Values from experiment

Mn2CrSbO6 (P21/c, Z = 2, 300 K, diffraction) | experimental | cell volume V 213 Å³
ZrMo2 (C15, Fd-3m, 24 atoms per cell) | experimental | cell volume V 437 Å³
NaAg3S2 (Fd-3m, Z = 16, polycrystal, 300 K, powder X-ray diffraction) | experimental | cell volume V 1890 Å³
CuMn2O4 (spinel, Fd-3m, Z = 8) | experimental | cell volume V 580 Å³
Cs(FeSb)2 (I4/mmm, Z = 2) | experimental | cell volume V 246 Å³
YbSiIr (Pnma, 12 atoms per cell, diffraction) | experimental | cell volume V 205 Å³
Sm(OH)3 (P63/m, Z = 2) | experimental | cell volume V 129 Å³
H7C2NClF (Pbca, Z = 8, 150 K, diffraction) | experimental | cell volume V 966 Å³